Simulation summary

CdRh2In (Fm-3m, cubic) / r²SCAN+rVV10 / computed E_gap 0.0 eV
rock-salt zirconium(IV) carbide, +3% biaxial strain in the (110) plane / LDA / computed E_gap 0.0 eV
Ac(CN2)Br (P2_1/m, monoclinic) / HSE06 / computed E_gap 4.9 eV
Lu4Al3N7 (R3m, rhombohedral) / HSE06 / computed E_gap 1.2 eV
MgAg2In (P4/mmm, tetragonal) / r2SCAN / computed E_gap 0.0 eV
Pt2Ga2O7 (P2/m) / HSE06 / computed E_gap 2.4 eV
lead hexaaluminate (P6_3/mmc, hexagonal) / r2SCAN / computed E_gap 5.1 eV
Ta2FeNi4 (C2/m) / r2SCAN / computed E_gap 0.0 eV
CsLaCdS3 (Cmcm, orthorhombic) / SOGGA / computed E_gap 2.6 eV
CaLa2Se4 (I-42d, tetragonal) / HSE06 / computed E_gap 2.6 eV
InAlPAs (P-4m2, tetragonal) / r²SCAN+D3(BJ) / computed E_gap 1.8 eV
CoSbTe (P2_13, cubic) / HSE06 / computed E_gap 0.8 eV
Cs2KCuF6 double perovskite / HSE06 / computed E_gap 4.3 eV
CsHg2GaSe4, slab model of the (001) surface, about 9 Å thick (on the ordered crystal's own axes), with Zn for the outermost Hg / HSE06 / computed E_gap 2.7 eV
Ag8CuNi (Cmmm), -1.5% biaxial strain in the (001) plane / HSE06 / computed E_gap 0.0 eV
Tl2CrU2S6 (C2/m, monoclinic) / HSE06 / computed E_gap 0.5 eV
Ti3Si4C7 (R3m, rhombohedral) / AM05 / computed E_gap 0.8 eV
hafnium sesquioxide (P-4m2, tetragonal) / HSE06 / computed E_gap 0.0 eV
Sr5Au2Ga (I4/mcm) / r2SCAN / computed E_gap 0.0 eV
Zn0.75Mg0.25O (P6_3mc, hexagonal), random solid solution / HSE06 / computed E_gap 3.1 eV; vs measured: Zn0.75Mg0.25O (alloy, P63mc): band gap = 3.83 eV (film, optical absorption)
Co3NiTe4O4 (I4mm, tetragonal) / HSE12s (remark: doubtful: the cell isn't fully relaxed) / computed E_gap 0.0 eV
Ag5Pd (P-62m, hexagonal) / HSE06 / computed E_gap 0.0 eV
SC16 gallium monoarsenide (Pa-3, cubic), +0.75% biaxial strain in the (111) plane / HSE06 / computed E_gap 0.0 eV; vs measured: unstrained GaAs (phase not stated): band gap = 1.43 eV (near room temperature)
InB2NSb2 (Cm, monoclinic) / PBEsol / computed E_gap 0.0 eV